Simulation summary

DFT-r2SCAN run on SrCo2Sb2 (No. 139) finished: nearest neighbours (Co–Sb) = 2.50 Å, nearest neighbours (Sr–Sb) = 3.47 Å
r2SCAN+rVV10 run on C22H27CoO6Ti (No. 1) finished: electrons per atom (filled shells, C 2p) = 2.8, band centre from the valence band top (filled shells, C 2p) = -5.09 eV, electrons per atom (filled shells, O 2p) = 4.5, band centre from the valence band top (filled shells, O 2p) = -5.53 eV
DFT-r2SCAN run on Lu3Pt4 (No. 148) finished: interband ε2 (3 eV) = 12, interband ε2 (5 eV) = 7.4
r2SCAN with HSE06 band edges run on Sr2GeO4 (strontium orthogermanate) (No. 14), fluorine substitutional on oxygen, 4e site (0.14, 0.17, 0.14) finished: zero phonon line (hole capture at charge -1) = 3.38 eV, relaxation energy (hole capture at charge -1) = 1.43 eV, mean phonon energy (hole capture at charge -1) = 49 meV, lower bound on the Huang Rhys factor (hole capture at charge -1) = 29.1, classical barrier to nonradiative capture (hole capture at charge -1) = 0.66 eV, emission peak if radiative (hole capture at charge -1) = 1.95 eV
r2SCAN+rVV10 run on La2O3-TiO2 glass (molar ratio 34.2:65.8) (remark: a learned potential made the glass) finished: harmonic heat capacity (500 K) = 0.506 J/(g K), harmonic heat capacity (600 K) = 0.521 J/(g K)
DFT-r2SCAN run on CuBC4N4 (P-43m) (remark: signs depend on the cell's orientation) finished: piezoelectric strain coefficient (d14) = -10.1 pC/N
DFT-r2SCAN run on Lu2TiO5 (No. 62), neutral vacancy on the oxygen sublattice, Wyckoff 4c, x = 0.26, y = 0.25, z = 0.39, oxygen-rich finished: formation energy = 5.8 eV
DFT-r2SCAN run on Sr3Ir4Si4 (No. 217) finished: absorption of a small sphere in water (400 to 700 nm) = 19 μm²/μm³, absorption of a small sphere in water (700 to 1350 nm) = 8.4 μm²/μm³
DFT-HSE06 run on Ni3OF5 (No. 31) finished: computed band gap = 2.8 eV
DFT-HSE06 run on BaSe3 (barium triselenide) (No. 113) finished: computed smallest direct gap = 2.015 eV [measured: smallest direct gap 1.7 eV (powder, optical absorption edge)]
r2SCAN+rVV10 run on Ba3Au3As2 (Cmcm) finished: states at the Fermi level per eV per atom of its element (Ba 5d) = 0.27, states at the Fermi level per eV per atom of its element (Au 5d) = 0.044, states at the Fermi level per eV per atom of its element (As 4s) = 0.013, states at the Fermi level per eV per atom of its element (As 4p) = 0.30
mBEEF run on MnIr3Al2 (No. 164) finished: volume = 13 Å³/atom
DFT-r2SCAN run on Ba2TiO4 (barium orthotitanate) (No. 14) finished: shear modulus = 31.7 GPa, Young's modulus = 82.5 GPa, Poisson ratio = 0.30, density = 5.16 g/cm³, hydrostatic bulk modulus = 69.3 GPa, universal anisotropy index = 0.34 [measured: density 5.3 g/cm³ (pycnometric)]
rVV10 run on ZrHfSe2Te2 (No. 10) finished: lowest optical phonon at the zone centre (negative if imaginary) = 38.29 cm⁻¹
DFT-r2SCAN run on CaMg2Ge (P4/nmm) finished: volume = 24 Å³/atom
r2SCAN with HSE06 band edges run on Li2CdSnS4 (No. 31), tin antisite on the lithium site, growth conditions giving the lowest defect formation energy finished: formation energy with Fermi level in mid gap = 0.86 eV
r2SCAN with HSE06 band edges run on alpha-NaFeO2-type SrHfN2, europium substitutional on strontium, growth conditions giving the lowest defect formation energy finished: formation energy with Fermi level at valence band top (charge +2) = -0.35 eV, formation energy with Fermi level at valence band top (charge +1) = -0.74 eV, formation energy with Fermi level at valence band top (charge 0) = 0.14 eV
rigid-ion Morse (force field) run on rutile SnO2 (P42/mnm) finished: volume = 12 Å³/atom [measured: volume 11.91 Å³/atom (diffraction)]
DFT-PBEsol run on SrTi3O7 (No. 11) finished: computed band gap = 2.4 eV
DFT-HSE06 run on 3C-silicon carbide, boron substitutional on silicon paired with a carbon antisite on the silicon site finished: binding energy (positive if they attract) (Fermi level at the valence band's top) = 0.91 eV, binding energy (positive if they attract) (Fermi level at mid-gap) = -0.06 eV, binding energy (positive if they attract) (Fermi level at the conduction band's bottom) = -0.06 eV, binding energy (positive if they attract) (between neutral defects) = 0.47 eV
DFT-r2SCAN run on YSc6Mg (No. 187) finished: reflectance (450 nm) = 58 %, reflectance (550 nm) = 54 %, reflectance (633 nm) = 53 %, reflectance (650 nm) = 53 %
HLE16 run on Ca4AsBiO (No. 107) finished: electron effective mass = 0.35 m_e
r2SCAN+U+rVV10 run on Rb2NiBr4Cl2 (I4/mmm) finished: electrons per atom (filled shells, Rb 4p) = 6.0, band centre from the Fermi level (filled shells, Rb 4p) = -9.17 eV, electrons per atom (filled shells, Ni 3d) = 8.3, band centre from the Fermi level (filled shells, Ni 3d) = -3.57 eV, electrons per atom (filled shells, Br 4p) = 5.4, band centre from the Fermi level (filled shells, Br 4p) = -1.71 eV
DFT-PBEsol run on Ti2Ag (No. 139) finished: shear modulus = 46 GPa, Young's modulus = 124 GPa
DFT-r2SCAN run on Na2InIrS4 (No. 91) finished: bulk modulus = 68 GPa
DFT-r2SCAN run on Ba2ScIrO6 (No. 225) finished: states at the Fermi level = 0.28 per eV per atom
DFT-r2SCAN run on SrTbIr4 (No. 166) finished: shear modulus = 53 GPa, Young's modulus = 145 GPa
r2SCAN+U run on ZnNiPt2O6 (No. 65) finished: gap slope with pressure = 8.9 meV/GPa, computed gap slope with log volume = -2.01 eV, computed least direct gap slope with log volume = -3.42 eV, hydrostatic bulk modulus = 226 GPa
DFT-r2SCAN run on Sr5Co2N4 (No. 130), temp. 300 K finished: lattice thermal conductivity (a) = 2.1 W/(m K), lattice thermal conductivity (b) = 2.1 W/(m K), lattice thermal conductivity (c) = 2.6 W/(m K)
DFT-HSE06 run on Cd2Zn4S2TeSe3 (No. 8), uniaxial strain ε = +2% along [001] finished: computed smallest direct gap = 1.664 eV, energy relative to the unstrained cell = 1.903 meV/atom, uniaxial stress, positive in tension = 1.347 GPa
DFT-r2SCAN run on Hf4MnCo3 (Pmmm) finished: volume = 16 Å³/atom
r2SCAN+U run on Gd3CuO6 (P-1) finished: highest zone-centre line's slope with pressure = 5.98 cm⁻¹ per GPa, highest zone-centre line's Grüneisen parameter = 1.26, highest Raman-active line's slope with pressure = 5.12 cm⁻¹ per GPa, least Grüneisen parameter of a zone-centre line above 50 cm⁻¹ = 0.25, bulk modulus under hydrostatic pressure = 135 GPa, highest vibration at Γ, without the longitudinal shift = 639 cm⁻¹